crystal & space group & case & functional & remark & result & expt. \\
\hline
TeBr2 & P42/mnm & at 1 GPa & r2SCAN+D4 & - & hole effective mass (harmonic mean over directions) 0.687 m0 & - \\
wurtzite ZnO & P63mc & -1.5% biaxial strain in the (0001) plane & PBEsol & - & hole effective mass (harmonic mean over directions) 0.409 m0; Hill shear modulus 38.11 GPa; polycrystalline Young's modulus (Hill) 105.7 GPa; C11 204.8 GPa; C12 132.3 GPa & unstrained ZnO (P63mc): Young's modulus 123 GPa (298 K, isotropic average from single-crystal elastic constants), C11 209 GPa (single crystal); unstrained ZnO (wurtzite, P63mc): hole mass 0.59 m_e, shear modulus 43 GPa (single crystal, average computed from measured stiffnesses); unstrained ZnO (zincite, P63mc): C12 121.1 GPa (single crystal, 298 K) \\
YSc2InN4 & Cmmm & - & PBEsol & doubtful & hole effective mass (harmonic mean over directions) 0.414 m0 & - \\
cubic rubidium selenide & - & - & r2SCAN & doubtful & hole effective mass (harmonic mean over directions) 2.673 m0 & - \\
β-lithium antimonide & - & uniaxial strain ∥ [110]: +0.8% & GLLB-SC & - & hole effective mass (harmonic mean over directions) 0.314 m0 & - \\
tetragonal Bi$_2$O$_2$Se (bismuth oxyselenide) & I4/mmm, tetragonal & biaxially strained by +2.25% in the (001) plane & r2SCAN & - & hole effective mass (harmonic mean over directions) 0.535 m0 & unstrained Bi2O2Se (I4/mmm): hole mass 2.41 m_e (single crystal, longitudinal, ARPES) \\
trigonal ZnHgS$_2$ & P3m1, trigonal & - & PBE & - & hole effective mass (harmonic mean over directions) 0.229 m0 & - \\
monoclinic LaCuS$_2$ & P2$_1$/c, monoclinic & uniaxial strain ∥ [010]: +2% & PBEsol & - & hole effective mass (harmonic mean over directions) 0.447 m0; strain-induced change in total energy 2.756 meV per atom; uniaxial stress (tension positive) 2.264 GPa & - \\
Al3As2Sb & Imm2 & - & LDA & doubtful & hole effective mass (harmonic mean over directions) 0.198 m0 & - \\
beta-strontium cyanamide & - & biaxially strained by +0.8% in the (0001) plane & mBJ & - & hole effective mass (harmonic mean over directions) 1.062 m0 & - \\
InGaAl2Sb4 & Pmm2, orthorhombic & - & r2SCAN & - & hole effective mass (harmonic mean over directions) 0.131 m0; Hill shear modulus 30.12 GPa; polycrystalline Young's modulus (Hill) 75.73 GPa & - \\
orthorhombic Na$_2$LiF$_3$ & Immm, orthorhombic & - & PBEsol & doubtful & hole effective mass (harmonic mean over directions) 2.617 m0 & - \\